Calculated properties

Formula, Space group, System, Theory, Result, measured
BiTeCl, P63mc, -, rev-vdW-DF2, exfoliation energy 16.6 meV/Å², -
ZnIr2Ta, #225, -, PBE, magnetic moment 0.00 μB per atom, -
TiWC2, #166, -, PBE, "near-Fermi-level density of states (DOS, window half-width ≈ 0.2 eV) 0.310 states/eV per atom; mean magnitude of the group velocity on the Fermi surface 6.100 10⁵ m/s", -
Cd2LiP2, #139, -, PBE, lowest Γ-point phonon frequency excluding acoustic modes (imaginary reported as negative) -142.6 cm⁻¹, -
rhombohedral TiBaO3, -, -1.5% uniaxial deformation along [0001], PBEsol, unit cell dimension a 5.647 Å; lattice parameter c 6.819 Å; D_calc 6.169 g/cm3; mean NN distance 2.068 Å; shortest Ba–neighbor distance in the first coordination shell 2.747 Å; largest Ba–ligand distance in the first coordination shell 2.848 Å, "unstrained TiBaO3 (R3m): a = 5.655, c = 6.955 Å (diffraction); unstrained TiBaO3 (tetragonal, P4mm): density 6.02 g/cm³ (calculated from crystal structure)"
V5Si3O, P63/mcm, -, PBE, incompressibility 202 GPa, -
Li2Ti2MoOF14, I41/a, -, HSE06, calculated band gap Eg 5.56 eV, -
Co2Ge, #62, -2.25% uniaxial deformation along [100], PBEsol, "near-Fermi-level density of states (DOS, window half-width ≈ 0.4 eV) 1.052 states/eV per atom; spin polarization near the Fermi level -34.11 %; largest on-site spin moment 0.823 μ_B", -
Mn2PN3, Cmc21, -, r²SCAN+rVV10, V/N 10.9 Å³/atom, -
In2MgSiP4, #121, -, r2SCAN, magnetic moment 0.00 μB per atom, -
RbKCu4Si2, P-6m2, -, r2SCAN, D_calc 4.05 g/cm3; formation energy with respect to competing phases 17 meV atom⁻¹; atomization energy per atom 3.38 eV per atom; N(EF) 0.43 per eV per atom, -
CdZn2S3, P3m1, +2.4% biaxial strain in the (0001) plane, GW (G₀W₀@PBEsol), calculated minimum vertical band gap 2.145 eV, -
FeKO2, #122, -, r2SCAN, D_calc 3.38 g/cm3; atomization energy per atom 4.60 eV per atom, -
Cs3SeO4F, #215, -, r²SCAN+rVV10, V/N 23.9 Å³/atom, -
Cd2P2Se6, R-3, -, r²SCAN+rVV10, calculated Kane energy EP of the lowest direct interband transition 0.00 eV; calculated absorption onset relative to the band gap 0.66 eV, -
cristobalite-type BAsO4, -, -, r2SCAN, D_calc 3.63 g/cm3; formation energy with respect to competing phases -60 meV atom⁻¹; atomization energy per atom 5.23 eV per atom, density 3.642 g/cm³